In the lab, MnO (Fm-3m) shows a band gap of 3.9 eV. We ran G₀W₀@HSE06 on rock-salt MnO (Fm-3m, cubic) (on the r2SCAN+U structure) and found that its calculated band gap is 3.67 eV.
When orthorhombic Ga3Rh4Ni (Pmmm, orthorhombic) is calculated with DFT (r2SCAN), the saturation magnetization is 0.19 T and the spin polarization P at the Fermi energy is -46 %.
We ran DFT (r2SCAN) on monoclinic Sc3YTe2 (C2/m, monoclinic) and found that its magnetic ordering temperature in the mean-field approximation is 226 K, its θCW is 226 K and its spin-wave bandwidth is 181 meV.
When hexagonal InHf2B (P63/mmc, hexagonal) is calculated with DFT (r2SCAN), the average volume per atom is 19.0 Å3/atom.
When Eu4Mg3H14 (P-62m) is calculated with DFT (r2SCAN), the E_above_hull is 3 meV per atom, the E_coh is 2.73 eV atom⁻¹ and the ρ_calc is 4.63 g/cm³.
We ran DFT (r2SCAN) on MnTa4C2S4 (P2/m) and found that its modulus of rigidity (G) is 76.6 GPa, its elastic modulus (E) is 190 GPa, its lateral contraction ratio ν is 0.24, its ρ_calc is 9.15 g/cm³, its B is 121 GPa and its universal anisotropic index is 0.37.
When the tetragonal In2ScY2 (100) surface (P4/mbm, tetragonal) (11.7 Å film) is calculated with r2SCAN+D3(BJ), the density of states within about 0.2 eV of the Fermi energy is 0.960 states/eV per atom.
We ran DFT (r2SCAN) on tetragonal AlMnSi (I4mm, tetragonal) (at 300 K) and found that its upper cut-off frequency enclosing 50% of the integrated spectral thermal conductivity κ(ω) for 100 nm grains is 218 cm⁻¹ and its upper cut-off frequency enclosing 90% of the integrated spectral thermal conductivity κ(ω) for 100 nm grains is 344 cm⁻¹.
We ran DFT (r2SCAN) on tetragonal AgCsSe (P4/nmm, tetragonal) (remark: without LO-TO splitting) and found that its ω_max(Γ) is 130 cm⁻¹.
When MnGe (cubic B20 (FeSi type), P213) is measured, the saturation moment per atom is 1 μB (ceramic, high-field magnetisation). When cubic MnGe (P213, cubic) (spins up-up-down-down) is calculated with DFT (LDA), the magnetic moment per atom is 0.00 μB per atom.
We ran DFT (r2SCAN) on wurtzite ZnO (P63mc) and found that its calculated Eg of the non-polar reference phase is 1.49 eV.
When NiHfCl6 (P-31c) is calculated with r2SCAN+U+rVV10, the site-averaged Ni spin moment (incl. induced contributions) is 2 μ_B.
When cubic PtNi4Pa (F-43m, cubic) is calculated with DFT (r2SCAN), the magnetic moment per atom is 0.14 μB per atom.
We ran MACE-MPA-0 (machine-learned potential) on monoclinic Cu7Co (P21/m, monoclinic) (remark: without LO-TO splitting) and found that its ω_max(Γ) is 239 cm⁻¹.
When orthorhombic AgCaSr2 (Cmcm, orthorhombic) is calculated with DFT (r2SCAN), the magnitude of the Ca quadrupole coupling constant is 1.33 MHz, the highest Ca NQR frequency is 0.280 MHz, the EFG Vzz (Ag) is -3.40 ×10²¹ V/m² and the (Vxx − Vyy)/Vzz at the Ag site is 0.89.
We ran DFT (r2SCAN) on tetragonal W2VNb (P4/mmm, tetragonal) and found that its unit cell dimension a is 3.150 Å, its c lattice constant is 6.302 Å, its ρ_calc is 13.58 g/cm³ and its average nearest-neighbour interatomic distance is 2.709 Å.
When GaAlTeO6 (P42nm) (at 300 K) is calculated with DFT (r2SCAN), the force from third-order IFCs as % of that from second-order IFCs at classical thermal displacements is 11, the % of heat-carrying phonon scattering from 4ph processes is 2 and the tunnelling contribution as a percentage of thermal conductivity is 1.
We ran rVV10 on Mg2CdZnSe4 (R3m) (remark: doubtful: the gap is so narrow that the bands may be crossed or inverted) and found that its calculated lowest direct bandgap is 0.350 eV.
When a pair made of a Hf-for-Al substitution and a Si-for-Al substitution in wurtzite AlN (P63mc, hexagonal) is calculated with DFT (r2SCAN), the (2+/1+) level relative to the valence band maximum is 3.75 eV, the (1+/0) level relative to the valence band maximum is 4.08 eV and the (0/1-) level relative to the valence band maximum is 4.35 eV.
When electrons in monoclinic SnAg2BaSe2S2 (C2, monoclinic) is calculated with HSE06 + spin-orbit coupling, the peak relaxation-time-normalized power factor at 600 K with S at least 100 μV K⁻¹ in absolute value is 6.1 ×10¹⁰ W/(m K² s) and the peak relaxation-time-normalized power factor at 900 K with S at least 100 μV K⁻¹ in absolute value is 11 ×10¹⁰ W/(m K² s).
We ran r2SCAN+rVV10 shifted to the HSE06 gap on tetragonal SnCdNa2S4 (I-4, tetragonal) and found that its energy at which direct absorption first reaches 1 per micrometre is 3.05 eV, its calculated absorption edge offset above Eg is 0.08 eV, its energy at which direct absorption first reaches 10 per micrometre is 3.82 eV, its direct-transition absorption coefficient α(589 nm) is 0.00 per μm and its ideal solar cell efficiency for a 0.5 μm thick absorber with direct absorption only is 4.0 %.
We ran DFT (r2SCAN) on trigonal In2NbTi3 (P-3m1, trigonal) and found that its average volume per atom is 18.3 Å3/atom.
We ran r2SCAN+rVV10 on hexagonal CuCaP (P63/mmc, hexagonal) and found that its formation enthalpy is -1.00 eV atom⁻¹.
We ran DFT (r2SCAN) on orthorhombic Ni2SrGeN (Cmcm, orthorhombic) and found that its 44 component of the elastic stiffness tensor in Voigt notation is 44.6 GPa, its 55 component of the elastic stiffness tensor in Voigt notation is 84.2 GPa and its 66 component of the elastic stiffness tensor in Voigt notation is 63.3 GPa.
When monoclinic AuPd6Ba2P (C2/m, monoclinic) is calculated with DFT (r2SCAN), the average volume per atom is 21.7 Å3/atom.
When tetragonal PtTa4P (P4/mcc, tetragonal) is calculated with DFT (r2SCAN), the ρ_calc is 15.98 g/cm³, the decomposition energy (negative if stable) is 104 meV per atom, the E_coh is 7.34 eV atom⁻¹ and the N(EF) is 0.81 per eV per atom.
When AgHg2 (I4/mcm) is calculated with DFT-PBEsol, the formation enthalpy is 0.03 eV atom⁻¹.
We ran r2SCAN with HSE06 band edges on an O vacancy defect in monoclinic CdMg5O6 (C2/m, monoclinic) (site 8j at 0.24 0.18 0.24) (remark: further charges may be stable) and found that its unpaired electron count at charge +2 is 0.00, its unpaired electron count at charge +1 is 1 and its unpaired electron count at charge 0 is 0.00.
When a neutral N vacancy defect in NbO-type WN (N-rich) is calculated with DFT (r2SCAN), the formation enthalpy is 3.13 eV.
We ran DFT-PBEsol on PdAu5 (Cmmm) and found that its lowest zone-centre optic mode frequency (negative when imaginary) is 78.73 cm⁻¹.
When monoclinic BaSe2S (Cc, monoclinic) is calculated with r2SCAN+rVV10 shifted to the HSE06 gap, the refractive index n (λ → ∞) is 2.44, the ε∞ is 5.95, the n(589 nm) is 2.67, the birefringence Δn at long wavelengths is 0.450, the birefringence at a wavelength of 589 nm is 0.612 and the Abbe number (νd) is 7.1.
We ran r2SCAN+rVV10 with HSE06 band edges on an Al-for-Be substitution in tetragonal Sn2BeMgAs4 (I-4, tetragonal) (in the growth that favours it most) and found that its formation energy in the +1 charge state with the Fermi level at the valence band maximum is -0.58 eV and its formation energy in the 0 charge state with the Fermi level at the valence band maximum is 0.67 eV.